compound  space group  system  functional  result  measured
vacancy-ordered double perovskite Rb₂SnBr₆  No. 225  -  G0W0 from r2SCAN  least direct gap by G0W0 from r2SCAN 3.51 eV; excess of the least direct gap over the band gap by G0W0 from r2SCAN 0.00 eV  -
monoclinic SrSb₂SeF  No. 12  -  r2SCAN meta-GGA  width of the hyperbolic range of photon energy 1.21 eV; chroma C* 8; lightness L* 79; redness a* -1; yellowness b* 8; share of sunlight that a flat surface absorbs 44 %  -
cubic MgSn₄S₈  No. 216  -  r2SCAN meta-GGA  density 4.09 g/cm³; cohesive energy 3.54 eV/atom; states at Fermi level 0.421 per eV per atom  -
tetragonal LaPdGe₃  No. 107  -  r2SCAN meta-GGA  net moment 0.00 μB/atom  -
orthorhombic YTeCl  No. 59  -  TASK  calculated excess of the least direct gap over the band gap in TASK 0.39 eV  -
tetragonal CsPb₂Br₅  -  -  HSE06+D3  calculated band gap 3.85 eV  optical gap 3.8 eV (powder, diffuse reflectance onset)
BiSbSe₃  -  free-standing 2D crystal, 2L, θ = 180°, Se aligned over a deeper Se atom  rev-vdW-DF2  calculated smallest direct gap 0.483 eV  -
monoclinic Li₂ClF₃  No. 12  -  r2SCAN+rVV10  energy of formation -2.22 eV/atom  -